DFT results

Y$_{3}$RhSi$_{3}$ (space group C2/m, no. 12) by r2SCAN → field gradient Vzz (Rh) 4.68 ×10²¹ V/m², field gradient's asymmetry (Rh) 0.50
Al$_{2}$TeSe$_{4}$ (space group I4/m, no. 87), -1% uniaxial strain along [110] by DD-RSH-CAM → theoretical band gap 2.34 eV
BS (space group P6$_{3}$/mmc, no. 194) by rev-vdW-DF2 → energy of formation -0.45 eV/atom
magnetoplumbite-type CaAl$_{12}$O$_{19}$, inner-shell 2p3/2 electrons of Ca atoms by HSE06 → binding energy from the valence band top 344.24 eV
Ag$_{2}$MnAuCl$_{6}$ (space group P1, no. 1) by r2SCAN → mean spins with what they induce (Mn) 4 μB
Fe4PdNi5 (space group Pmmm), (110) surface, 4.1 Å film by r2SCAN (remark: doubtful: it includes the strain energy of another functional's geometry) → surface energy 2.05 J/m2
columbite MnNb$_{2}$O$_{6}$, at 300 K by r2SCAN+U → median free path (heat carriers) 29 nm, median speed (heat carriers) 3.0 km/s, median lifetime (heat carriers) 8.2 ps
CaAuIn2 (space group Cmcm), dilute Al solute by r2SCAN (remark: it replaces In; with a chemical potential of -0.26 eV for the replaced atom) → heat of solution from its element -0.15 eV
ordered LiMgAs$_{0.5}$P$_{0.5}$ (space group P$\bar{4}$m2, no. 115), 1 + 1 superlattice by PBEsol → bulk modulus 53 GPa
Cr$_{3}$CoIr$_{12}$ (space group P4/mmm, no. 123) by r2SCAN → energy of formation -0.17 eV/atom
ScZr$_{2}$NiAu$_{2}$Al$_{3}$ (space group Amm2, no. 38) by r2SCAN → field gradient Vzz (Sc) -2.50 ×10²¹ V/m², field gradient's asymmetry (Sc) 0.82, quadrupole coupling size (Sc) 13.3 MHz, highest NQR line (Sc) 2.65 MHz, field gradient Vzz (Zr) -5.41 ×10²¹ V/m², field gradient's asymmetry (Zr) 0.91
LaPd$_{2}$P (space group Cmcm, no. 63) by r2SCAN → electrons per atom (filled shells, La 5d) 2.0, band centre from the Fermi level (filled shells, La 5d) -2.79 eV, electrons per atom (filled shells, La 4f) 0.2, band centre from the Fermi level (filled shells, La 4f) -2.19 eV, electrons per atom (filled shells, Pd 4d) 9.2, band centre from the Fermi level (filled shells, Pd 4d) -3.45 eV
GeO$_{2}$ (space group C2/m, no. 12) by PBEsol → theoretical band gap 3.53 eV; vs observed: GeO2 (rutile, P42/mnm): band gap = 4.68 eV (10 K, optical absorption)
ordered ScTe$_{0.25}$Se$_{0.75}$ (space group Pmmm, no. 47) by r2SCAN → reflectance (450 nm) 11 %, reflectance (550 nm) 29 %, reflectance (633 nm) 54 %, reflectance (650 nm) 57 %
CsAu2F7 (space group C2/c) by HISS+SOC → theoretical smallest direct gap 5.198 eV
alpha-MnMoO$_{4}$, (0 0 1) slab, top layer O, then Mo and, on the other side, top layer 2 O, then Mn by r2SCAN+U → mean surface energy 0.40 J/m², mean tensile surface stress averaged over directions 1.0 N/m